r²SCAN predicts that trigonal ScPt$_3$Zn$_2$ (P$\bar{3}$m1, trigonal) has an energy above the ground-state hull of 76 meV per atom, a cohesive energy per atom of 4.85 eV atom⁻¹, a DOS at the Fermi level of 0.46 per eV per atom, a band-structure Sommerfeld coefficient γ$_{band}$ of 6.54 mJ/(mol K²), a density of 13.77 g/cm³ and an energy of formation including the spin-orbit interaction of -0.808 eV atom⁻¹.
r²SCAN gives hexagonal Sc$_4$GaGeC$_2$ (P$\bar{6}$m2, hexagonal) an energy above the ground-state hull of 53 meV per atom, a cohesive energy per atom of 5.45 eV atom⁻¹, a DOS at the Fermi level of 0.23 per eV per atom, a band-structure Sommerfeld coefficient γ$_{band}$ of 4.32 mJ/(mol K²) and a density of 4.24 g/cm³.
PBEsol+DMFT gives orthorhombic MgZrRh (Pnma, orthorhombic) an electronic specific heat coefficient of 4.698 mJ/(mol K²).
r2SCAN+U+rVV10 gives trigonal MnIrBr6 (P-31m) an energy above the ground-state hull of 47 meV per atom, a DOS at the Fermi level of 0.52 per eV per atom, a band-structure Sommerfeld coefficient γ$_{band}$ of 9.84 mJ/(mol K²), a density of 5.41 g/cm³ and an energy of formation including the spin-orbit interaction of -0.627 eV atom⁻¹.
When In2Bi (P63/mmc) is measured, the Sommerfeld coefficient is 10.62 mJ/(mol K²) (at a low temperature, by relaxation calorimetry, on a polycrystal). r2SCAN+rVV10 gives hexagonal In$_2$Bi (P6$_3$/mmc, hexagonal) an energy above the ground-state hull of 48 meV per atom, a cohesive energy per atom of 2.59 eV atom⁻¹, a DOS at the Fermi level of 0.42 per eV per atom, a band-structure Sommerfeld coefficient γ$_{band}$ of 2.94 mJ/(mol K²), a density of 8.58 g/cm³ and an energy of formation including the spin-orbit interaction of 0.023 eV atom⁻¹.
GGA-PBEsol gives tetragonal TaPt (P4/nmm, tetragonal) a minimum optical phonon frequency ω$_{min}$ at the Γ point (imaginary modes negative) of 114.0 cm⁻¹, a mean linear expansion coefficient α at 300 K of 6.669 ×10⁻⁶ K⁻¹, a Grüneisen constant γ at 300 K of 2.067, a constant-pressure heat capacity (Cp) at 300 K of 49.54 J/(mol K) and a standard entropy at 298.15 K of 79.08 J/(mol K).
r2SCAN+rVV10 gives tetragonal AmOAt (P4/nmm, tetragonal) an energy above the ground-state hull of 0.0 meV per atom, a DOS at the Fermi level of 0.34 per eV per atom, a band-structure Sommerfeld coefficient γ$_{band}$ of 2.43 mJ/(mol K²), a density of 10.01 g/cm³ and an energy of formation including the spin-orbit interaction of -2.453 eV atom⁻¹.
r2SCAN+U gives Ba2NpRuO6 (Fm-3m) an energy above the ground-state hull of 0.0 meV per atom, a DOS at the Fermi level of 0.21 per eV per atom, a band-structure Sommerfeld coefficient γ$_{band}$ of 5.0 mJ/(mol K²), a density of 7.94 g/cm³ and a Fermi-level density of states g(E$_F$) in the presence of SOC of 0.21 per eV per atom.
PBEsol+DMFT predicts that Rh3Li2 (R-3m) has an electronic specific heat coefficient of 11.160 mJ/(mol K²).
r²SCAN gives monoclinic Zr$_6$P$_2$O (C2/m, monoclinic) an energy above the ground-state hull of 24 meV per atom, a cohesive energy per atom of 6.30 eV atom⁻¹, a DOS at the Fermi level of 0.53 per eV per atom, a band-structure Sommerfeld coefficient γ$_{band}$ of 11.16 mJ/(mol K²) and a density of 6.49 g/cm³.
r²SCAN predicts that TiV2N (P4/nmm) has an energy above the ground-state hull of 5 meV per atom, a cohesive energy per atom of 5.71 eV atom⁻¹, a DOS at the Fermi level of 0.62 per eV per atom, a band-structure Sommerfeld coefficient γ$_{band}$ of 5.80 mJ/(mol K²) and a density of 5.79 g/cm³.
r²SCAN predicts that Sr2Ru2CP2 (C2/m) has an energy above the ground-state hull of 30 meV per atom, a cohesive energy per atom of 5.17 eV atom⁻¹, a DOS at the Fermi level of 0.53 per eV per atom, a band-structure Sommerfeld coefficient γ$_{band}$ of 8.82 mJ/(mol K²) and a density of 5.64 g/cm³.
r²SCAN gives tetragonal Pt$_7$SnSb$_2$ (I4/mmm, tetragonal) an energy above the ground-state hull of 15 meV per atom, a cohesive energy per atom of 5.16 eV atom⁻¹, a DOS at the Fermi level of 0.21 per eV per atom, a band-structure Sommerfeld coefficient γ$_{band}$ of 4.9 mJ/(mol K²), a density of 15.84 g/cm³ and an energy of formation including the spin-orbit interaction of -0.293 eV atom⁻¹.
PBEsol+DMFT at 600 K with a fixed double counting predicts that NbVSe4 (P63/mmc) (double counting: fixed, bands: pbesol, kelvin: 600) has a proportion of states on the magnetic ions at the poorer edge of the DMFT band gap, defined as 0 if the gap is absent or set by a broad band of 0.00 % and an electronic heat capacity coefficient by DMFT of 24.6 mJ/(mol K²).
PBEsol+DMFT gives Ba3CaRu4O12 (Amm2) an electronic specific heat coefficient of 119.02 mJ/(mol K²).
r2SCAN, harmonic gives cubic Nd$_6$TbTe$_8$ (Fm$\bar{3}$m, cubic) an ω$_{upper}$/ω$_{lower}$ of the lowest phonon gap (r2SCAN, 1 if none) of 1.14, a zero-point vibrational energy (ZPVE) from the r2SCAN meta-GGA of 18.1 meV per atom and a vibrational entropy S$_{vib}$ at 298 K (r2SCAN) of 698 J/(mol K).
r²SCAN gives orthorhombic TaV$_3$Mo$_8$ (Cmmm, orthorhombic) an energy above the ground-state hull of 41 meV per atom, a cohesive energy per atom of 5.69 eV atom⁻¹, a DOS at the Fermi level of 0.57 per eV per atom, a band-structure Sommerfeld coefficient γ$_{band}$ of 16.1 mJ/(mol K²), a density of 10.03 g/cm³ and an energy of formation including the spin-orbit interaction of -0.103 eV atom⁻¹.
r2SCAN+rVV10 predicts that monoclinic GeAsP (C2, monoclinic) has a phonon entropy S$_{ph}$(50 K) of 10.2 J/(mol K), a phonon entropy S$_{ph}$(100 K) of 29.1 J/(mol K), a phonon entropy S$_{ph}$(200 K) of 63.6 J/(mol K), a phonon entropy S$_{ph}$(298 K) of 89.1 J/(mol K), a phonon entropy S$_{ph}$(600 K) of 138.3 J/(mol K) and a phonon entropy S$_{ph}$(1000 K) of 175.8 J/(mol K).
PET-OMAD-S (machine-learned potential) predicts that BaCaSi (Pnma) has a minimum optical phonon frequency ω$_{min}$ at the Γ point (imaginary modes negative) of 52.92 cm⁻¹, a mean linear expansion coefficient α at 300 K of 16.17 ×10⁻⁶ K⁻¹, a Grüneisen constant γ at 300 K of 1.215, a constant-pressure heat capacity (Cp) at 300 K of 73.17 J/(mol K) and a standard entropy at 298.15 K of 119.04 J/(mol K).
r²SCAN gives cubic Sm$_3$Ni$_6$Ga$_2$ (Im$\bar{3}$m, cubic) an energy above the ground-state hull of 1 meV per atom, a DOS at the Fermi level of 0.72 per eV per atom, a band-structure Sommerfeld coefficient γ$_{band}$ of 18.6 mJ/(mol K²) and a density of 8.81 g/cm³.
When B (phase not stated) is measured, the linear thermal expansion coefficient is 5 10⁻⁶/K (296 K, boron fibre, density 2.4 g/cm3) and the linear thermal expansion coefficient is 5 10⁻⁶/K (273 to 373 K). When B (α, R-3m) is measured, the heat capacity is 11.3 J/(mol K) (298 K). When B (β, R-3m) is measured, the Grüneisen parameter is 1 (high-temperature limit, thermal expansion data). PET-OMAD-S (machine-learned potential) gives alpha-rhombohedral B a minimum optical phonon frequency ω$_{min}$ at the Γ point (imaginary modes negative) of 511.1 cm⁻¹, a mean linear expansion coefficient α at 300 K of 2.912 ×10⁻⁶ K⁻¹, a basal-plane linear expansion coefficient α$_⊥$ at 300 K of 1.433 ×10⁻⁶ K⁻¹, a c-axis coefficient of thermal expansion (CTE) at 300 K of 5.871 ×10⁻⁶ K⁻¹, a Grüneisen constant γ at 300 K of 0.666 and a constant-pressure heat capacity (Cp) at 300 K of 11.02 J/(mol K).
r2SCAN+rVV10 gives a-Ti–Al–Nb–O (24.1 at.% Ti, 6.8 at.% Al, 3.1 at.% Nb and 66 at.% O) (remark: a learned potential made the glass) a vibrational contribution to the entropy at 300 K of 1.95 k_B per atom and an E$_{ZPE}$ of 77.6 meV per atom.
r²SCAN gives tetragonal TiW$_3$ (P4/mmm, tetragonal) an isochoric heat capacity C$_V$ at T = 50 K of 23.6 J/(mol K), an isochoric heat capacity C$_V$ at T = 100 K of 60.4 J/(mol K), an isochoric heat capacity C$_V$ at T = 200 K of 86.4 J/(mol K), an isochoric heat capacity C$_V$ at T = 298 K of 93.2 J/(mol K), an isochoric heat capacity C$_V$ at T = 600 K of 98.0 J/(mol K) and an isochoric heat capacity C$_V$ at T = 1000 K of 99.2 J/(mol K).
r²SCAN predicts that tetragonal ordered Ba$_{0.25}$Sr$_{0.75}$S (P4/mmm, tetragonal) has a minimum optical phonon frequency ω$_{min}$ at the Γ point (imaginary modes negative) of 55.33 cm⁻¹, a mean linear expansion coefficient α at 300 K of 12.99 ×10⁻⁶ K⁻¹, a basal-plane linear expansion coefficient α$_⊥$ at 300 K of 13.38 ×10⁻⁶ K⁻¹, a c-axis coefficient of thermal expansion (CTE) at 300 K of 12.21 ×10⁻⁶ K⁻¹, a Grüneisen constant γ at 300 K of 1.434 and a constant-pressure heat capacity (Cp) at 300 K of 48.30 J/(mol K).
PBEsol+DMFT gives tetragonal Cr$_3$Ru (P4/mmm, tetragonal) an electronic specific heat coefficient of 22.484 mJ/(mol K²).
r2SCAN+rVV10 gives orthorhombic Bi$_3$Te$_4$ (Cmmm, orthorhombic) an energy above the ground-state hull of 75 meV per atom, a cohesive energy per atom of 2.70 eV atom⁻¹, a DOS at the Fermi level of 0.41 per eV per atom, a band-structure Sommerfeld coefficient γ$_{band}$ of 6.72 mJ/(mol K²), a density of 7.56 g/cm³ and an energy of formation including the spin-orbit interaction of -0.141 eV atom⁻¹.
PBEsol+DMFT predicts that NiSi2P3 (Imm2) has an electronic specific heat coefficient of 3.918 mJ/(mol K²).
r²SCAN predicts that tetragonal Ca$_2$MgAg$_3$Sn$_4$ (P$\bar{4}$m2, tetragonal) has an energy above the ground-state hull of 42 meV per atom, a cohesive energy per atom of 3.10 eV atom⁻¹, a DOS at the Fermi level of 0.32 per eV per atom, a band-structure Sommerfeld coefficient γ$_{band}$ of 7.5 mJ/(mol K²), a density of 6.10 g/cm³ and an energy of formation including the spin-orbit interaction of -0.345 eV atom⁻¹.
r²SCAN gives a-NiMoN (atomic ratio Ni:Mo:N = 62:15:23) (remark: a learned potential made the glass) a vibrational contribution to the entropy at 300 K of 3.20 k_B per atom and an E$_{ZPE}$ of 48.8 meV per atom.
r2SCAN+rVV10, harmonic, at constant volume predicts that MgZnSe2 (Pmn21) has an isochoric heat capacity at 298 K from r2SCAN harmonic lattice dynamics of 92.8 J/(mol K).
r²SCAN gives cubic Ti$_3$NiAl$_2$C (Fd$\bar{3}$m, cubic) an energy above the ground-state hull of 0.0 meV per atom, a cohesive energy per atom of 5.53 eV atom⁻¹, a DOS at the Fermi level of 0.81 per eV per atom, a band-structure Sommerfeld coefficient γ$_{band}$ of 13.37 mJ/(mol K²) and a density of 4.80 g/cm³.
PBEsol+DMFT gives rhombohedral RuCuAl$_4$ (R$\bar{3}$m, rhombohedral) an electronic specific heat coefficient of 5.406 mJ/(mol K²).